crystal  space group  system  experiment  theory  remark  result
triclinic Co2O10P3  P-1  (01-1) slab, outermost layer O, subsurface Co2O3  -  r2SCAN+U  -  tensile surface stress averaged over directions 0.4 N/m
monoclinic AgAl3Y2  Cm  -  -  DFT-r2SCAN  -  electrons per atom (filled shells, Y 4d) 2.1; band centre from the Fermi level (filled shells, Y 4d) -1.96 eV; electrons per atom (filled shells, Ag 4d) 9.7; band centre from the Fermi level (filled shells, Ag 4d) -5.43 eV; electrons per atom (filled shells, Al 3p) 2.4; band centre from the Fermi level (filled shells, Al 3p) -2.52 eV
monoclinic BiCaCuS3  P2_1/m  -  -  DFT-r2SCAN  -  isochoric specific heat at 298 K 0.346 J/(g K)
amorphous Sb0.37Ge0.31Te0.27Se0.05  -  -  -  r2SCAN+rVV10  a learned potential made the glass; this method failed its lab check; its conductivities tend to be low  Allen-Feldman thermal conductivity (600 K) 0.161 W/(m K)
AlAs (001) covered by V2AlC  -  -  -  DFT-r2SCAN  -  interface energy 1.24 J/m²
rhombohedral In6S12Te  R-3  -  -  DFT-r2SCAN  doubtful: it relaxed to a cell whose proportions differ from the given one's by over 8%  lowest optical phonon at the zone centre (negative if imaginary) 53.08 cm⁻¹
C6H9GdO9  P21  -  -  r2SCAN+rVV10  -  net magnetic moment 0.28 μB/atom
orthorhombic F8Pb2RbY  Pmmm  -  -  DFT-HSE06  -  theoretical least direct gap 5.90 eV; theoretical band gap with spin-orbit coupling 5.32 eV; theoretical least direct gap with spin-orbit coupling 5.54 eV
InAl4N2P3  R3m  (11-20) surface, 7.3 Å film  -  r2SCAN+rVV10  -  surface ionization energy 5.55 eV
trigonal Cd2Te3Zn  P3m1  -  -  DFT-HSE06  -  lowest optical phonon at the zone centre (negative if imaginary) 29.21 cm⁻¹
tetragonal AuSc2Zn  P4/mmm  -  -  DFT-r2SCAN  -  electrons per atom (filled shells, Sc 3d) 2.0; band centre from the Fermi level (filled shells, Sc 3d) -2.01 eV; electrons per atom (filled shells, Au 5d) 9.6; band centre from the Fermi level (filled shells, Au 5d) -5.26 eV; electrons per atom (filled shells, Zn 3d) 9.9; band centre from the Fermi level (filled shells, Zn 3d) -7.35 eV
Ta6VRu  I4/mmm  Cu substituting for Ru, 1 in 4  -  PET-OMat-S (machine-learned potential)  -  substitution energy 2.04 eV
cubic trihafnium tetranitride  I-43d  -  bulk modulus 227 GPa (powder, compression measurements)  DFT-r2SCAN  -  highest mode slope 2.1 cm-1/GPa; highest mode Gruneisen parameter 0.66; least Gruneisen parameter of modes from 50 cm-1 0.66; bulk modulus 216 GPa
cubic GaPdRuSc  F-43m  -  -  DFT-r2SCAN  -  bulk modulus 168 GPa
Rh5Ge3  Cmmm  -  -  HISS  -  density of states within about 0.2 eV of the Fermi level 0.276 states/eV per atom
SrP2O6  P21/c  (011) surface, ending in O over PO2  -  DFT-r2SCAN  -  outer atoms move out from slab middle (O) 0.16 Å
orthorhombic B3FeNb  Cmcm  -  -  DFT-r2SCAN  -  shear modulus 207 GPa; Young's modulus 488 GPa; Poisson ratio 0.18; density 6.82 g/cm³; hydrostatic bulk modulus 254 GPa; universal anisotropy index 0.09
cubic CoHfMnTi  F-43m  -  -  DFT-r2SCAN  -  elastic constant (C11) 322 GPa; elastic constant (C12) 94.7 GPa; elastic constant (C44) 71.1 GPa
orthorhombic Ho3S4  Cmmm  -  -  phonons alone in r2SCAN, at 300 K  -  mean free path of electrons at 300 K in r2SCAN 10.9 nm
monoclinic Mg2S3Zn  Cc  Eu atom occupying a Zn lattice site (EuZn)  -  r2SCAN with HSE06 band edges  -  emission width at 300 K (electron capture at charge +1) 0.29 eV
Na2LiBr3  Immm  -  -  DFT-HSE06  -  theoretical band gap 5.63 eV
chalcopyrite beryllium silicon nitride  -  O atom occupying a N lattice site (ON)  -  DFT-HSE06  -  transition level above valence band (+1/0) 4.80 eV; transition level below conduction band (+1/0) 0.07 eV
tetragonal La2MgNi2  P4/mbm  -  -  DFT-r2SCAN  -  electrons per atom (filled shells, La 5d) 2.6; band centre from the Fermi level (filled shells, La 5d) -1.93 eV; electrons per atom (filled shells, La 4f) 0.2; band centre from the Fermi level (filled shells, La 4f) -1.38 eV; electrons per atom (filled shells, Ni 3d) 8.9; band centre from the Fermi level (filled shells, Ni 3d) -1.67 eV
RuCuP  Pmn21  -  -  DFT-r2SCAN  -  elastic constant (C11) 227 GPa; elastic constant (C12) 93.7 GPa; elastic constant (C13) 143 GPa; elastic constant (C22) 242 GPa; elastic constant (C23) 140 GPa; elastic constant (C33) 310 GPa